Calculated properties

Crystal  Symmetry  System  Theory  Volume [Å^3/atom]  expt.
tetragonal CoSi$_{2}$  #140  at 6 GPa  optB88-vdW  11.9  CoSi2 (Fm-3m) at ambient pressure: volume = 12.87 Å³/atom (diffraction)
hexagonal MgAlB$_{4}$  #191  1 + 1 superlattice  DFT (LDA)  8.7  -
Mo3AlGa2Sb3  Fmm2  -  DFT-PBEsol  16.9  -
orthorhombic Nb$_{3}$WMn$_{4}$  #47  -  DFT (r2SCAN)  13.9  -
trigonal Ti$_{2}$Ni$_{4}$GaAl  #164  -  DFT (r2SCAN)  13.0  -
rhombohedral BaPdCdGa  #160  -1% uniaxial strain along [0001]  vdW-DF3-opt2  25.9  -
monoclinic LaNb$_{3}$Ga$_{2}$B$_{4}$  #13  -  DFT (r2SCAN)  14.8  -
trigonal Cs$_{3}$AgPd$_{2}$F$_{9}$  #164  -  DFT (r2SCAN)  16.9  -
orthorhombic TaTiSi$_{2}$  #26  2 + 2 superlattice  MS-B86bl  15.0  -
Y2ScHf3Ir6  Immm  -  hybrid DFT (HSE06)  17.9  -
hexagonal Sc$_{3}$Cu$_{4}$Ge$_{2}$  #189  -  DFT (r2SCAN)  15.8  -
As2Te2S  R-3m  -  r²SCAN+D4  25.8  -